Simulation summary

LaAgTa2O7 (lanthanum silver tantalum oxide) (space group I-4m2) / DFT (r2SCAN) / density: 7.37 g/cm³ / energy above competing phases: 57 meV/atom / cohesive energy: 6.76 eV/atom
BaZrO3(100) [Pm-3m] deposited on InGaO3(11-20) [P6_3/mmc] / r2SCAN+rVV10 with HSE06 band edges / valence offset (film less substrate): -0.419 eV / conduction offset (film less substrate): 0.963 eV
hcp Au (space group P63/mmc) / r2SCAN+SOC / volume: 17.4 Å³ per atom [experiment: volume = 17.77 Å³/atom (diffraction)]
wurtzite GaN (space group P63mc) / hybrid DFT (HSE06) / calculated band gap: 3.25 eV [experiment: band gap = 3.3 eV (298 K)]
Rb4RuO4 (rubidium ruthenium oxide) (space group I4/m) / DFT (r2SCAN) / electron mass (in the ab plane): 27 m_e
Ba7SrIr2S12 (barium strontium iridium sulfide) (space group R32) / DFT (r2SCAN) / formation energy: -1.83 eV per atom
TlMn3(BO3)4 (space group C2) / r2SCAN+U shifted to the HSE06 gap / calculated onset above band gap: 0.42 eV / onset of direct absorption at 10 per μm: 2.89 eV / direct absorption at 589 nm: 0.00 per μm / efficiency of an ideal solar cell 0.5 μm thick by direct absorption: 11.8 %
K3YbSi2O7 (space group P6_3/mcm) / DFT (r2SCAN) / formation energy: -2.86 eV per atom
MnHCl4 (space group C2/c) / r2SCAN+U+rVV10 / mean field temperature: 42 K / Curie Weiss temperature: -32 K / magnon bandwidth: 6.1 meV / fastest magnon speed: 2.7 km/s
ScFe3Ge2 (scandium iron germanide) (space group P6/mmm) / DFT (r2SCAN) / interband ε2 (0.5 eV): 41 / interband ε2 (0.75 eV): 52 / interband ε2 (1 eV): 48 / interband ε2 (1.25 eV): 38 / interband ε2 (1.5 eV): 28 / interband ε2 (2 eV): 22
berlinite (AlPO4) (space group P3121), Be on Al's site, in the growth that favours it most / r2SCAN with HSE06 band edges (remark: further charges may be stable) / formation energy with Fermi level in mid gap: -0.01 eV
CaSn3S4 (calcium tin sulfide) (space group Pm) / r2SCAN+rVV10 and r2SCAN / elastic constant (C44): 10.5 GPa / elastic constant (C55): 11.2 GPa / elastic constant (C66): 49.9 GPa / elastic constant (C15): -1.0 GPa / elastic constant (C25): 1.8 GPa / elastic constant (C35): 5.5 GPa
BiInTeO6 (space group P-31c) / DFT (r2SCAN) / formation energy: -1.40 eV per atom
orthorhombic antimony selenide, uniaxially strained by +1% along [001] / HSE06+D3 / calculated smallest direct gap: 1.526 eV / energy relative to the unstrained cell: 0.270 meV/atom / uniaxial stress, positive in tension: 0.304 GPa [experiment: unstrained Sb2Se3 (orthorhombic, Pnma): smallest direct gap = 1.17 eV (298 K)]
Sr6ZnIr2O12 (space group C2/m) / DFT (r2SCAN) / mean electron effective mass: 2.10 electron masses
CsK3Zn4Cl12 (cesium potassium zinc chloride) (space group R32) / r2SCAN+rVV10 / calculated least direct gap: 5.08 eV
BaSr3Zr4O12 (space group Pm) / DFT (r2SCAN) (remark: signs depend on the cell's orientation) / piezoelectric stress coefficient (e11): -0.29 C/m² / piezoelectric stress coefficient (e12): 0.15 C/m² / piezoelectric stress coefficient (e13): -0.06 C/m² / piezoelectric stress coefficient (e15): -0.06 C/m² / piezoelectric stress coefficient (e24): 0.04 C/m² / piezoelectric stress coefficient (e26): -0.01 C/m²
GaB4As3PSb (space group P1) / optPBE-vdW (remark: doubtful: it includes the strain energy of another functional's geometry) / formation energy: 0.03 eV per atom
C3H8NNaO6S (space group P2_1/c) / r2SCAN+rVV10 / energy above hull: 89 meV/atom / cohesive energy: 4.32 eV/atom / density: 1.93 g/cm³
Cs6VF12 (cesium vanadium fluoride) (space group R-3) / hybrid DFT (HSE06) / sizes of the largest moments within atomic spheres (F): 0.15 μB
AgZnBeAlTe4 (space group Pc), carriers: holes / HSE06 with spin-orbit coupling where it matters, at 300 K / density-of-states mass of the holes in HSE06: 0.48 mₑ
intermetallic LiGdAuAl (space group F-43m) / DFT (r2SCAN) / electron density of states mass: 1.2 m_e / effective density of conduction states at 300 K: 3.4e+19 per cm³ / distance to the next conduction band of its spin: 0.00 eV / hole mass: 0.40 m_e / hole density of states mass: 1.5 m_e / effective density of valence states at 300 K: 4.6e+19 per cm³
In3Ti2S8 (indium titanium sulfide) (space group Imm2) / DFT (r2SCAN) / density: 4.01 g/cm³ / energy above competing phases: 29 meV/atom / cohesive energy: 4.17 eV/atom
KBeAs (potassium beryllium arsenide) (space group P-6m2) / DFT (PBEsol) (remark: without LO-TO splitting) / highest zone-center phonon frequency: 547 cm⁻¹
intermetallic Y2Ni3Rh (space group R-3m) / DFT (r2SCAN) / interband ε2 (3 eV): 14 / interband ε2 (5 eV): 7.8
CaCuScS3 (space group Cmcm) / DFT (r2SCAN) (remark: elastically unstable) / elastic constant (C11): 165 GPa / elastic constant (C12): 42.2 GPa / elastic constant (C13): 32.9 GPa / elastic constant (C22): 115 GPa / elastic constant (C23): 35.0 GPa / elastic constant (C33): 120 GPa
aluminum monotelluride (AlTe) (space group Fm-3m), same cell size and shape as GaTe / r2SCAN+SOC / calculated band gap: 0.00 eV
intermetallic YSc2In (space group I-4m2) / DFT (r2SCAN) / mean Bader charge (Y): 1.02 e / mean Bader charge (Sc): 0.57 e / mean Bader charge (In): -2.16 e
intermetallic Mg8In2Ga (space group C2/m) / DFT (r2SCAN) / field gradient Vzz (In): 4.19 ×10²¹ V/m² / field gradient's asymmetry (In): 0.51 / quadrupole coupling size (In): 78.1 MHz / highest NQR line (In): 12.7 MHz / field gradient Vzz (Ga): 0.97 ×10²¹ V/m² / field gradient's asymmetry (Ga): 0.68
O3-sodium cobalt oxide / r2SCAN+U / shear modulus: 107 GPa / Young's modulus: 262 GPa / Poisson ratio: 0.23 / density: 5.08 g/cm³ / hydrostatic bulk modulus: 156 GPa / universal anisotropy index: 0.61
K2Li3FeO4 (potassium lithium iron oxide) (space group P2_1/c) / r2SCAN+U / calculated least direct gap: 3.45 eV
BaZnAlSi2 (barium zinc aluminum silicide) (space group I-4m2) / DFT (r2SCAN) / nearest neighbours (Si–Si): 2.52 Å / nearest neighbours (Al–Si): 2.61 Å / nearest neighbours (Zn–Si): 2.61 Å / nearest neighbours (Ba–Zn): 3.41 Å